Calculated properties

Calculations on a two-dimensional (2D) nanosheet of skippenite (Bi₂Se₂Te) [R-3m, #166] (1L) with PBE+D3(BJ) yield an energy of cleavage of 0.4 J m-2.
With GW (G₀W₀@PBE), we obtain for O3-RhNaO₂ [R-3m, #166] a computed direct gap E_g,dir of 2.669 eV. In experiments on it, the band gap is 1.8 eV (298 K, UV-vis diffuse reflectance).
With r2SCAN+rVV10, we obtain for AgSbI₄ [Imma, #74] a crystallographic density D_x of 5.52 g/cm3, an energy above the lowest-energy combination of other phases of 20 meV/atom and an E_coh of 2.28 eV per atom.
Calculations on ScGaN₂ [P3m1, #156] with PBEsol yield a heat of formation of -1.1 eV per atom.
Calculations on a two-dimensional (2D) nanosheet of aurous sulfate [Fddd, #70] (2-layer slab) with r2SCAN+D3(BJ) yield an energy of cleavage of 0.4 J m-2.
With GLLB-SC, we obtain for chalcopyrite silver gallium ditelluride a hole effective mass m_h* harmonically averaged over directions of 0.140 m0.
With r2SCAN+rVV10, we obtain for LaBaTlBr₆ [P-6, #174] an ε(0) of 13.
Calculations on CsCrI3 [C2/c] with r2SCAN+rVV10 yield an electron density-of-states effective mass of 6.68 m0, a m*_e along the lightest axis of 1.48 m0, a vertical energy gap from the conduction band edge to the next band up of 2.10 eV, a hole density-of-states effective mass of 4.24 m0, a smallest principal effective mass of holes of 2.39 m0 and a hole effective mass in the heaviest direction of 10.75 m0.
With r2SCAN+rVV10, we obtain for beryllium difluoride [I4/mcm, #140] a crystallographic density D_x of 2.39 g/cm3, an energy above the lowest-energy combination of other phases of 190 meV/atom and an E_coh of 5.22 eV per atom. In experiments on BeF2 (amorphous), the density is 1.986 g/cm³ (298 K). In experiments on BeF2 (phase not stated), the cohesive energy is 1502 kJ/mol (atomization energy of the solid).
Calculations on zircon gadolinium orthovanadate (element: Li) with r2SCAN yield a mean binding energy of lithium atoms occupying interstitial voids of 1.32 eV per atom, an average open-circuit voltage (OCV) for Li insertion of 1.32 V, a volume increase of the Li-filled structure relative to the unfilled host of 4.6 %, a number of Li atoms inserted per formula unit of 1 and an E_hull of the Li-filled phase (that phase excluded from the hull) of 68 meV/atom.
With r2SCAN, we obtain for ZrHf₂N [Cmmm, #65] a crystallographic density D_x of 10.87 g/cm3, an E_coh of 6.84 eV per atom and a DOS at E_F of 0.40 per eV per atom.
Calculations on a Σ5(310) Al bicrystal with Ag and Mg at the boundary with PBE yield an interfacial energy of the grain boundary of -0.060 J m-2, an interfacial separation energy of 1.71 J m-2, a solute segregation energy ΔE_seg of -0.419 eV per solute and a segregation energy of the least favorably bound solute of -0.345 eV.
With r2SCAN, we obtain for Pt4Al3Ge [R3] a crystallographic density D_x of 13.12 g/cm3, an energy above the lowest-energy combination of other phases of 82 meV/atom, an E_coh of 5.54 eV per atom and a DOS at E_F of 0.24 per eV per atom.
With LDA, we obtain for hexagonal molybdenum monophosphide (ε_[1-100] = +0.75%, uniaxial) a mean atomic volume of 14 Å^3/atom. Measurements on unstrained MoP (P-6m2) find a volume of 14.35 Å³/atom (diffraction).
With r2SCAN, we obtain for AlPO4 [P21] a crystallographic density D_x of 2.20 g/cm3, an energy above the lowest-energy combination of other phases of 10 meV/atom and an E_coh of 5.91 eV per atom. In experiments on AlPO4 (P3121), the density is 2.57 g/cm³ (printed as specific gravity).
With r2SCAN, we obtain for Ir₂Lu [Fd-3m, #227] a heat of formation of -0.9 eV per atom.
Calculations on IrVB [Pnma, #62] with r2SCAN yield a crystallographic density D_x of 12.51 g/cm3, an energy above the lowest-energy combination of other phases of 190 meV/atom, an E_coh of 6.52 eV per atom and a DOS at E_F of 0.67 per eV per atom.
Calculations on BiRbO₃ [Pm-3m, #221] with r2SCAN yield a lowest optical phonon frequency at Γ of 117 1/cm and a maximum zone-center phonon frequency without the nonanalytic correction of 510 1/cm.
Calculations on RbAsCl₆ [R-3m, #166] with DD-r2SCANH with spin-orbit coupling yield a computed VBM–CBM gap of 2.9 eV.
With r2SCAN+rVV10, we obtain for Ba2CuSbF2 [R3m] a computed Kane energy at the minimum direct band gap of 0.45 eV.
With EAM (force field), we obtain for AlPtTi₂ [P3m1, #156] (remark: doubtful: it relaxed to a cell whose proportions differ from the given one's by over 8%) a min. optical phonon freq. at Γ (imag. as negative) of 53.30 1/cm.
With r2SCAN+U, we obtain for MnFeO₄H₂ [Cc, #9] an energy advantage of parallel spin alignment over the best alternative arrangement of -98 meV per magnetic atom.
Calculations on ThAsBr [Pmmn, #59] with r2SCAN+rVV10, averaged at 300 K yield a direction-averaged hole mass of 0.42 m0.
Calculations on MgNa₆S₄ [P6₃mc, #186] with r2SCAN yield a mean atomic volume of 22 Å^3/atom.
Calculations on a two-dimensional (2D) nanosheet of CuSb₄AlTe₈ [C2/m, #12] (1L) with rev-vdW-DF2 yield an energy of cleavage of 0.4 J m-2.
Calculations on Tl₂PoSe₄ [Pmc2₁, #26] with r2SCAN+rVV10 yield a heat of formation of -0.2 eV per atom.
With Boltzmann equation in r2SCAN, we obtain for PdLaSb [F-43m, #216] (temperature: 300) an average lattice thermal conductivity at 300 K (r2SCAN) of 1.68 W/(m·K), a smallest principal value of the lattice thermal conductivity tensor at 300 K from the Boltzmann transport equation with r²SCAN of 1.68 W/(m·K), a max/min LTC anisotropy at 300 K (DFT-r2SCAN + BTE) of 1.00, a mean relative phonon linewidth at 300 K (BTE, r2SCAN) of 2.9 % and a Wigner coherence term as a fraction of the total lattice thermal conductivity at 300 K (r2SCAN, Boltzmann transport) of 5 %.
With PBE, we obtain for disilver oxide [I4₁/amd, #141] a computed VBM–CBM gap of 0.0 eV. In the lab, Ag2O (Pn-3m) shows a band gap of 1.4 eV.
Calculations on the (100) surface of LaOI [P4/nmm] (atoms: as cut) with HSE06, with the vacuum from r2SCAN+rVV10 yield a surface IP_HSE06 of 5.23 eV and a surface HSE06 electron affinity of 0.82 eV.
Calculations on sodium monogermanide [P4/mmm, #123] with r2SCAN yield an optical transmission window width above the lowest-energy plasmon of 0.03 eV, a spectral width of the hyperbolic region of 1.68 eV, a C* of 3, a CIELAB lightness of 86, an a* (redness/greenness) of 0.00 and a b* value of -3.
Calculations on NaCuH3 [I4/mcm] with isotropic Eliashberg theory in r2SCAN yield an isotropic Migdal–Eliashberg critical temperature of 5.0 K.
Calculations on rutile-type silicon(IV) oxide with r2SCAN yield an electron band mass of 0.44 m0. In the lab, SiO2 (amorphous) shows an electron mass of 0.5 m_e (film, tunnelling effective mass, thermally grown thin oxide, Fowler-Nordheim tunnelling).